First-principles data

Zr3Ni4Ge4 [Immm]; PBEsol+DMFT; Sommerfeld constant 9.40 mJ/(mol K²)
CrIrS [Cmcm]; PBEsol+DMFT; Sommerfeld constant 5.367 mJ/(mol K²)
Zr3TiC2Sn2 [P3m1], +1.2% uniaxial strain along [11-20]; PBEsol+DMFT; Sommerfeld constant 9.952 mJ/(mol K²)
Ba4Hf3O10 [I4/mmm]; r²SCAN; molar heat capacity at constant volume at 50 K 92 J/(mol K); molar heat capacity at constant volume at 100 K 199 J/(mol K); molar heat capacity at constant volume at 200 K 309 J/(mol K); molar heat capacity at constant volume at 298 K 357 J/(mol K); molar heat capacity at constant volume at 600 K 405 J/(mol K); molar heat capacity at constant volume at 1000 K 416 J/(mol K)
Ta4Co3IrGe4 [R3m]; PBEsol+DMFT; Sommerfeld constant 5.34 mJ/(mol K²)
FeNi5Pt6 [Immm]; r²SCAN; convex hull distance ΔE_hull 3 meV atom⁻¹; energy of cohesion 5.36 eV per atom; density of states at the Fermi energy 0.89 per eV per atom; γ_band 25.1 mJ/(mol K²); ρ 15.87 g/cm^3; energy of formation including the spin-orbit interaction -0.177 eV per atom
DyCuSn [P63mc]; r²SCAN (remark: 4f levels left out); convex hull distance ΔE_hull 0.0 meV atom⁻¹; density of states at the Fermi energy 0.12 per eV per atom; γ_band 0.84 mJ/(mol K²); ρ 8.96 g/cm^3; energy of formation including the spin-orbit interaction -0.681 eV per atom
Ca2RhAgC [P4/mmm]; r²SCAN; convex hull distance ΔE_hull 87 meV atom⁻¹; energy of cohesion 4.28 eV per atom; density of states at the Fermi energy 0.33 per eV per atom; γ_band 3.95 mJ/(mol K²); ρ 4.99 g/cm^3
Pd; PBEsol+DMFT; Sommerfeld constant 6.780 mJ/(mol K²); vs experiment: Sommerfeld coefficient 9.42 mJ/(mol K²) (low-temperature calorimetry)
CdInPS [P3m1]; r2SCAN, harmonic; upper-to-lower edge frequency ratio of the lowest phonon band gap (r2SCAN, 1 if no gap) 1.29; r2SCAN ZPE 34.9 meV atom⁻¹; r2SCAN vibrational entropy at 298 K 136.4 J/(mol K)
Sr3Zn2As4 [C2/m]; r2SCAN+rVV10; convex hull distance ΔE_hull 0.0 meV atom⁻¹; energy of cohesion 3.42 eV per atom; density of states at the Fermi energy 0.10 per eV per atom; γ_band 2.16 mJ/(mol K²); ρ 5.21 g/cm^3
Ta2NbHfN4 [Pmm2]; PBEsol+DMFT; Sommerfeld constant 8.832 mJ/(mol K²)
B1 TaC; Eliashberg theory (on r2SCAN's linear response, with PBEsol's spin-orbit correction); Sommerfeld coefficient γ (r2SCAN, SOC-corrected where applicable) 2.80 mJ/(mol K²); anisotropic Eliashberg T_c (r2SCAN, with any spin-orbit correction) 12.1 K; electron-phonon coupling constant λ 0.98; T_c from the isotropic Eliashberg equations using r2SCAN with any SOC correction applied 11.9 K; r2SCAN Fermi-surface spread of the superconducting gap Δ_k, including any spin-orbit correction 25 %; clean-limit London penetration depth (r2SCAN, with any spin-orbit correction) 33 nm; vs experiment: Sommerfeld coefficient 3.2 mJ/(mol K²) (nearly stoichiometric composition), electron–phonon coupling constant 0.65 (rock salt, powder, by McMillan's formula, specific heat and Tc with McMillan formula)
NiAuSn [I4/mmm]; PBEsol+DMFT; Sommerfeld constant 6.198 mJ/(mol K²)
La3Rh2B2N3 [I4/mmm]; r²SCAN; convex hull distance ΔE_hull 0.0 meV atom⁻¹; energy of cohesion 6.25 eV per atom; density of states at the Fermi energy 0.20 per eV per atom; γ_band 4.8 mJ/(mol K²); ρ 7.61 g/cm^3
ZnWF6 [R-3]; r2SCAN+U; molar heat capacity at constant volume at 50 K 40.8 J/(mol K); molar heat capacity at constant volume at 100 K 92.8 J/(mol K); molar heat capacity at constant volume at 200 K 147.2 J/(mol K); molar heat capacity at constant volume at 298 K 170.4 J/(mol K); molar heat capacity at constant volume at 600 K 191.2 J/(mol K); molar heat capacity at constant volume at 1000 K 196.0 J/(mol K)
NiRh4In5 [P4/mmm]; r²SCAN; convex hull distance ΔE_hull 26 meV atom⁻¹; energy of cohesion 4.27 eV per atom; density of states at the Fermi energy 0.38 per eV per atom; γ_band 9.0 mJ/(mol K²); ρ 10.71 g/cm^3
Fe3Si [P63/mmc]; r²SCAN; convex hull distance ΔE_hull 60 meV atom⁻¹; energy of cohesion 4.82 eV per atom; density of states at the Fermi energy 0.56 per eV per atom; γ_band 5.32 mJ/(mol K²); ρ 7.09 g/cm^3; vs experiment: Fe3Si (D0_3, Fm-3m): density 7.25 g/cm³ (from lattice parameters)
MgInGaS4 [I-4]; r²SCAN; molar heat capacity at constant volume at 50 K 40.6 J/(mol K); molar heat capacity at constant volume at 100 K 86.1 J/(mol K); molar heat capacity at constant volume at 200 K 137.2 J/(mol K); molar heat capacity at constant volume at 298 K 155.4 J/(mol K); molar heat capacity at constant volume at 600 K 169.4 J/(mol K); molar heat capacity at constant volume at 1000 K 172.9 J/(mol K)
Mn4AuC2As [P-6m2]; r²SCAN; convex hull distance ΔE_hull 201 meV atom⁻¹; energy of cohesion 4.37 eV per atom; density of states at the Fermi energy 0.13 per eV per atom; γ_band 2.56 mJ/(mol K²); ρ 9.06 g/cm^3; energy of formation including the spin-orbit interaction -0.072 eV per atom
TiAl3C3 [P63/mmc]; r²SCAN; convex hull distance ΔE_hull 58 meV atom⁻¹; energy of cohesion 5.84 eV per atom; density of states at the Fermi energy 0.20 per eV per atom; γ_band 3.36 mJ/(mol K²); ρ 3.58 g/cm^3
Rb2KTl3Cl6 [C2/m]; r2SCAN+rVV10; molar heat capacity at constant volume at 50 K 179 J/(mol K); molar heat capacity at constant volume at 100 K 256 J/(mol K); molar heat capacity at constant volume at 200 K 287 J/(mol K); molar heat capacity at constant volume at 298 K 294 J/(mol K); molar heat capacity at constant volume at 600 K 298 J/(mol K); molar heat capacity at constant volume at 1000 K 299 J/(mol K)
Mg2InSbO6 [R3]; r²SCAN; molar heat capacity at constant volume at 50 K 17 J/(mol K); molar heat capacity at constant volume at 100 K 60 J/(mol K); molar heat capacity at constant volume at 200 K 141 J/(mol K); molar heat capacity at constant volume at 298 K 185 J/(mol K); molar heat capacity at constant volume at 600 K 230 J/(mol K); molar heat capacity at constant volume at 1000 K 242 J/(mol K)
ZrTi2Mn9 [C2/m]; r²SCAN; energy of cohesion 3.72 eV per atom; density of states at the Fermi energy 0.62 per eV per atom; γ_band 17.6 mJ/(mol K²); ρ 6.39 g/cm^3
LaRh2O6 [P-31m], -1.2% equibiaxial strain in (10-10); PBEsol+DMFT; Sommerfeld constant 52.947 mJ/(mol K²)
Rb3CaCe3S8 [R-3m]; r2SCAN+rVV10; convex hull distance ΔE_hull 48 meV atom⁻¹; energy of cohesion 4.84 eV per atom; density of states at the Fermi energy 0.93 per eV per atom; γ_band 33.0 mJ/(mol K²); ρ 3.61 g/cm^3
Zr2TiTe4 [C2/m]; r2SCAN+rVV10; convex hull distance ΔE_hull 0.0 meV atom⁻¹; energy of cohesion 4.86 eV per atom; density of states at the Fermi energy 0.51 per eV per atom; γ_band 8.40 mJ/(mol K²); ρ 6.66 g/cm^3; energy of formation including the spin-orbit interaction -1.008 eV per atom
CaCu4As2 [P42/mnm]; r²SCAN; convex hull distance ΔE_hull 0.0 meV atom⁻¹; energy of cohesion 3.77 eV per atom; density of states at the Fermi energy 0.19 per eV per atom; γ_band 3.15 mJ/(mol K²); ρ 6.82 g/cm^3
Sc5Mg2Ni2Au [P4/mbm]; r²SCAN; convex hull distance ΔE_hull 16 meV atom⁻¹; energy of cohesion 4.03 eV per atom; density of states at the Fermi energy 0.63 per eV per atom; γ_band 14.8 mJ/(mol K²); ρ 4.87 g/cm^3; energy of formation including the spin-orbit interaction -0.414 eV per atom
Ba3Au2 [R-3]; r²SCAN; convex hull distance ΔE_hull 0.0 meV atom⁻¹; energy of cohesion 3.25 eV per atom; density of states at the Fermi energy 0.84 per eV per atom; γ_band 9.85 mJ/(mol K²); ρ 7.02 g/cm^3; energy of formation including the spin-orbit interaction -0.657 eV per atom
η-Mo3Co3C; r²SCAN; heat capacity at constant pressure (T = 300 K) 159.6 J/(mol K); specific heat (300 K) 0.336 J/(g K); electronic part of the specific heat 4.2 J/(mol K)
Lu3Ru2Al [P4/mmm]; PBEsol+DMFT; Sommerfeld constant 7.572 mJ/(mol K²)